Simulation summary

[r2SCAN+rVV10] UCdCsTe3 (Cmcm): enthalpy of formation = -1.04 eV atom⁻¹
[HSE06] NaTl-type lithium aluminide: enthalpy of formation = -0.22 eV atom⁻¹; vs measured: formation enthalpy -48.1 kJ/mol (298 K)
[r²SCAN] Al2GaTe3 (C2/m): enthalpy of formation = -0.47 eV atom⁻¹
[r²SCAN] ZnRhZr (P-62m): enthalpy of formation = -0.68 eV atom⁻¹
[r²SCAN] Co7NbP24 (R-3): enthalpy of formation = -0.41 eV atom⁻¹
[SevenNet-l3i5 (machine-learned potential)] BaSrRuNbO6 (R-3m), 2 + 2 superlattice: enthalpy of formation = -2.35 eV atom⁻¹
[HSE06] Bi2ZnB2O7 (bismuth zinc oxyborate) (Pba2): enthalpy of formation = -1.82 eV atom⁻¹
[r²SCAN] Mg4Pd9Al24 (P-1): enthalpy of formation = -0.51 eV atom⁻¹
[r²SCAN] Fe7Co2 (P-3m1): enthalpy of formation = -0.11 eV atom⁻¹
[PBE0] zincochromite (zinc chromite): enthalpy of formation = -2.22 eV atom⁻¹; vs measured: formation enthalpy -1550 kJ/mol (298 K, thermochemical tables)
[PET-OMat-S (machine-learned potential)] Mg2Hg5Te7 (R-3m): enthalpy of formation = -0.21 eV atom⁻¹
[r²SCAN] Sn4In2Fe4Mn2Sc (Cmmm): enthalpy of formation = -0.12 eV atom⁻¹
[RPA@r2SCAN] HgBaO2 (R-3m): enthalpy of formation = -1.78 eV atom⁻¹
[r2SCAN+rVV10] C20H18O (P-1): enthalpy of formation = -0.07 eV atom⁻¹
[HSE06] ZnSbSe2I (C2/m): enthalpy of formation = -0.47 eV atom⁻¹
[r²SCAN] TaRuN2 (Pmma): enthalpy of formation = -0.39 eV atom⁻¹
[r²SCAN] EuTi(BO3)2 (R-3): enthalpy of formation = -3.04 eV atom⁻¹
[r²SCAN] Al7Cu16Yb6 (Fm-3m): enthalpy of formation = -0.33 eV atom⁻¹
[r²SCAN] tugarinovite (molybdenum dioxide): enthalpy of formation = -2.10 eV atom⁻¹; vs measured: formation enthalpy -588.7 kJ/mol (298 K)
[r²SCAN] Ra2CeOsO6 (Fm-3m): enthalpy of formation = -2.66 eV atom⁻¹
[PBEsol] Bi2Ca2O7 (Imma): enthalpy of formation = -1.79 eV atom⁻¹
[r2SCAN+rVV10] C14H18N2O (P-1): enthalpy of formation = -0.12 eV atom⁻¹
[vdW-DF-cx] ordered KAu2As0.5P0.5 (C2), C2 order (remark: doubtful: it includes the strain energy of another functional's geometry): enthalpy of formation = -0.09 eV atom⁻¹
[r²SCAN] Na2PtF6 (sodium hexafluoroplatinate) (Fm-3m): enthalpy of formation = -2.19 eV atom⁻¹
[r2SCAN+SOC] TaScB4 (Immm): enthalpy of formation = -0.95 eV atom⁻¹
[r2SCAN-L] Ag2AuZr (I-4m2): enthalpy of formation = -0.17 eV atom⁻¹
[HSE06] Zr3Hf4GeO16 (P-4m2): enthalpy of formation = -3.35 eV atom⁻¹
[PBEsol] Cs2TeCl4I2 (I4/mmm): enthalpy of formation = -1.27 eV atom⁻¹
[r²SCAN] thortveitite-type magnesium pyroarsenate (C2/m): enthalpy of formation = -2.04 eV atom⁻¹
[r²SCAN] Pt6Ge5 (P21/m): enthalpy of formation = -0.45 eV atom⁻¹
[PBEsol] Cd3ZnS3Se (Amm2): enthalpy of formation = -0.61 eV atom⁻¹
[r²SCAN] ordered ScPtGe0.5Si1.5 (Cm): enthalpy of formation = -0.83 eV atom⁻¹